[a learned potential, quasi-harmonic to first order, at constant pressure, on a structure that the potential relaxed and DFT didn't] cubic Y₂Yb₂Sb₃ (space group I2₁3): molar heat capacity C_p at 300 K using a machine-learning force field = 173.6 J/(mol K)
[PET-OMat, quasi-harmonic to first order, at constant pressure (on a structure that the potential relaxed and DFT didn't)] Pa (space group Fm-3m): molar heat capacity C_p at 300 K using a machine-learning force field = 24.7 J/(mol K)
[PET-OMAD, quasi-harmonic to first order, at constant pressure (on a structure that the potential relaxed and DFT didn't)] TaSbAs (space group C2/m): molar heat capacity C_p at 300 K using a machine-learning force field = 72.0 J/(mol K)
[PET-OMAD, quasi-harmonic to first order, at constant pressure (on a structure that the potential relaxed and DFT didn't)] tetragonal Ta₅Sb₄ (space group I4/m): molar heat capacity C_p at 300 K using a machine-learning force field = 217.8 J/(mol K)
[PET-OMAD, quasi-harmonic to first order, at constant pressure (on a structure that the potential relaxed and DFT didn't)] tetragonal ordered Na₀.₅Li₀.₅Bi (space group P4/mmm): molar heat capacity C_p at 300 K using a machine-learning force field = 49.8 J/(mol K)
[PET-OMat, quasi-harmonic to first order, at constant pressure (on a structure that the potential relaxed and DFT didn't)] orthorhombic CdAg (space group Pnma): molar heat capacity C_p at 300 K using a machine-learning force field = 53.2 J/(mol K)
[a learned potential, quasi-harmonic to first order, at constant pressure, on a structure that the potential relaxed and DFT didn't] cubic Ni₂LuYb (space group Fm-3m): molar heat capacity C_p at 300 K using a machine-learning force field = 98.8 J/(mol K)
[a learned potential, quasi-harmonic to first order, at constant pressure, on a structure that the potential relaxed and DFT didn't] cubic Al₇Pd₃ (space group Im-3m): molar heat capacity C_p at 300 K using a machine-learning force field = 229 J/(mol K)
[a learned potential, quasi-harmonic to first order, at constant pressure, on a structure that the potential relaxed and DFT didn't] orthorhombic AlZnCu₂ (space group Pnma): molar heat capacity C_p at 300 K using a machine-learning force field = 96.4 J/(mol K)
[a learned potential, quasi-harmonic to first order, at constant pressure, on a structure that the potential relaxed and DFT didn't] cubic Co₄LuCe (space group F-43m): molar heat capacity C_p at 300 K using a machine-learning force field = 146.4 J/(mol K)
[a learned potential, quasi-harmonic to first order, at constant pressure, on a structure that the potential relaxed and DFT didn't] antiperovskite InDy₃N: molar heat capacity C_p at 300 K using a machine-learning force field = 117.0 J/(mol K)
[a learned potential, quasi-harmonic to first order, at constant pressure, on a structure that the potential relaxed and DFT didn't] tetragonal Zn₁₂Ti (space group I4/mmm): molar heat capacity C_p at 300 K using a machine-learning force field = 324 J/(mol K)
[a learned potential, quasi-harmonic to first order, at constant pressure, on a structure that the potential relaxed and DFT didn't] trigonal Zr₂MnLi₂Br₁₂ (space group P-31m): molar heat capacity C_p at 300 K using a machine-learning force field = 425 J/(mol K)
[a learned potential, quasi-harmonic to first order, at constant pressure, on a structure that the potential relaxed and DFT didn't] beta-lithium metatitanate (Li2TiO3): molar heat capacity C_p at 300 K using a machine-learning force field = 115.8 J/(mol K) [experimental value: heat capacity 111.1 J/(mol K) (298.15 K, National Bureau of Standards selected value)]
[PET-OMat, quasi-harmonic to first order, at constant pressure (on a structure that the potential relaxed and DFT didn't)] rhombohedral Ti₄CO₂N (space group R-3m): molar heat capacity C_p at 300 K using a machine-learning force field = 156.0 J/(mol K)
[a learned potential, quasi-harmonic to first order, at constant pressure, without any electrons' part, on a structure that the potential relaxed and DFT didn't] cubic InNi₄Pr (space group F-43m): molar heat capacity C_p at 300 K using a machine-learning force field = 145.8 J/(mol K)
[PET-OMAD, quasi-harmonic to first order, at constant pressure (on a structure that the potential relaxed and DFT didn't)] orthorhombic BiAuNa₂ (space group Cmcm): molar heat capacity C_p at 300 K using a machine-learning force field = 103.6 J/(mol K)
[PET-OMat, quasi-harmonic to first order, at constant pressure (on a structure that the potential relaxed and DFT didn't)] orthorhombic RhOsNdB₂ (space group Fdd2): molar heat capacity C_p at 300 K using a machine-learning force field = 103.5 J/(mol K)
[a learned potential, quasi-harmonic to first order, at constant pressure, on a structure that the potential relaxed and DFT didn't] rhombohedral CoNi₃O₄ (space group R-3m): molar heat capacity C_p at 300 K using a machine-learning force field = 165.6 J/(mol K)
[a learned potential, quasi-harmonic to first order, at constant pressure, on a structure that the potential relaxed and DFT didn't] Be2C (space group Fm-3m): molar heat capacity C_p at 300 K using a machine-learning force field = 38.7 J/(mol K) [experimental value: heat capacity 41.97 J/(mol K) (ceramic, 302 to 372 K, 2-12 wt% impurities or additions, over 90% dense)]
[a learned potential, quasi-harmonic to first order, at constant pressure, on a structure that the potential relaxed and DFT didn't] LuBe2B6 (space group Immm): molar heat capacity C_p at 300 K using a machine-learning force field = 141.3 J/(mol K)
[a learned potential, quasi-harmonic to first order, at constant pressure, on a structure that the potential relaxed and DFT didn't] tetragonal Hg₂Rh₅MgB₂ (space group P4/mbm): molar heat capacity C_p at 300 K using a machine-learning force field = 229 J/(mol K)
[a learned potential, quasi-harmonic to first order, at constant pressure, on a structure that the potential relaxed and DFT didn't] cubic InLaLi₂ (space group Fm-3m): molar heat capacity C_p at 300 K using a machine-learning force field = 92.4 J/(mol K)
[PET-OMAD, quasi-harmonic to first order, at constant pressure (on a structure that the potential relaxed and DFT didn't)] orthorhombic BiBaO₂I (space group Cmcm): molar heat capacity C_p at 300 K using a machine-learning force field = 115.5 J/(mol K)
[a learned potential, quasi-harmonic to first order, at constant pressure, on a structure that the potential relaxed and DFT didn't] CaIr2SiP (space group I4mm): molar heat capacity C_p at 300 K using a machine-learning force field = 112.5 J/(mol K)
[PET-OMAD, quasi-harmonic to first order, at constant pressure, on a structure that the potential relaxed and DFT didn't] hexagonal HgNaSb (space group P6₃mc): molar heat capacity C_p at 300 K using a machine-learning force field = 74.7 J/(mol K)
[PET-OMAD, quasi-harmonic to first order, at constant pressure (on a structure that the potential relaxed and DFT didn't)] rhombohedral SnNb₄HfC₄ (space group R-3m): molar heat capacity C_p at 300 K using a machine-learning force field = 198 J/(mol K)
[PET-OMat, quasi-harmonic to first order, at constant pressure (on a structure that the potential relaxed and DFT didn't)] cubic NiH (nickel monohydride) (space group Fm-3m): molar heat capacity C_p at 300 K using a machine-learning force field = 39.4 J/(mol K)
[a learned potential, quasi-harmonic to first order, at constant pressure, on a structure that the potential relaxed and DFT didn't] AlB2-type zirconium boride (ZrB2) (space group P6/mmm): molar heat capacity C_p at 300 K using a machine-learning force field = 48.3 J/(mol K) [experimental value: heat capacity 12 cal/(mol K) (293 K)]
[a learned potential, quasi-harmonic to first order, at constant pressure, on a structure that the potential relaxed and DFT didn't] 211 MAX phase SnLu₂C: molar heat capacity C_p at 300 K using a machine-learning force field = 90.8 J/(mol K)
[PET-OMAD, quasi-harmonic to first order, at constant pressure (on a structure that the potential relaxed and DFT didn't)] Na2AuSb (space group Cmcm): molar heat capacity C_p at 300 K using a machine-learning force field = 100.4 J/(mol K)
[a learned potential, quasi-harmonic to first order, at constant pressure, on a structure that the potential relaxed and DFT didn't] orthorhombic Tl₂TeSe₄ (space group Pmn2₁): molar heat capacity C_p at 300 K using a machine-learning force field = 176.4 J/(mol K)